First-principles data

We ran r²SCAN on Ba3CoON2 (P4/mmm, tetragonal) and found that its atomic volume is 21.8 A^3/atom. When Cs3VO(CO3)(O2)2 (Cm, monoclinic) is calculated with r²SCAN, the atomic volume is 19.0 A^3/atom. Experiment gives it a volume of 18.91 Å³/atom (296 K, diffraction). When CeSc2I6 (C2/m, monoclinic) is calculated with r²SCAN+rVV10, the atomic volume is 35.7 A^3/atom. We ran PET-OMAD-S (machine-learned potential) on HfZr3C (Pm-3m, cubic) and found that its atomic volume is 19.0 A^3/atom. When MgCdHgSe3 (P-4m2) is calculated with r²SCAN, the atomic volume is 28.2 A^3/atom. We ran r²SCAN on Nb4GaC3 (P6_3/mmc, hexagonal) and found that its atomic volume is 12.9 A^3/atom. We ran GGA-PBEsol on ZrWGe (P-62m) and found that its atomic volume is 17.0 A^3/atom. When Y7Cu2Te2 (Imm2, orthorhombic) is calculated with r²SCAN, the atomic volume is 27.3 A^3/atom. When TlHg3Sb2Br3 (Pbcm, orthorhombic) is calculated with r²SCAN+rVV10, the atomic volume is 31.9 A^3/atom. As measured, it has a volume of 31.47 Å³/atom (diffraction). When Cs2ZrBr4Cl2 (C2/m) is calculated with r²SCAN+rVV10, the atomic volume is 33.1 A^3/atom. When ZrCu3 (P6_3/mmc, hexagonal) is calculated with EAM (force field) (remark: doubtful: it relaxed to a cell whose proportions differ from the given one's by over 8%), the atomic volume is 13.6 A^3/atom. We ran SevenNet-l3i5 (machine-learned potential) on EuPd6Bi (Cmmm, orthorhombic) and found that its atomic volume is 18.1 A^3/atom.